DFT results

Calculations on ordered Zr0.5Ti0.5MnCo (space group No. 44) (1 + 1 superlattice) with WC yield a total magnetic moment per atom of 0.31 μB/atom.
With r²SCAN, we obtain for Mg8Ag21Be3 (space group R3m) a total magnetic moment per atom of 0.00 μB/atom.
With r²SCAN+D3, we obtain for YSb4I15 (space group No. 2) a total magnetic moment per atom of 0.00 μB/atom.
With r²SCAN, we obtain for MnCo3 (space group No. 225) a total magnetic moment per atom of 2.27 μB/atom. When Co0.75Mn0.25 (alloy, Fm-3m) is measured, the saturation moment per atom is 0.5 μB (magnetisation).
Calculations on Ag2PbCuBr6 (space group P1) with r²SCAN+U+rVV10 yield a total magnetic moment per atom of 0.09 μB/atom.
With GGA-PBEsol, we obtain for a (010) thin film of Ag2Cu2TeO6 (about 9 Å thick (on the ordered crystal's own axes), with Cr for the outermost Cu) a total magnetic moment per atom of 0.27 μB/atom.
Calculations on HfFe2Pd9 (space group No. 123) (-1% biaxial strain in the (110) plane) with GGA-PBEsol yield a total magnetic moment per atom of 0.72 μB/atom.
Calculations on W2OsN (space group No. 194) with r²SCAN yield a total magnetic moment per atom of 0.00 μB/atom.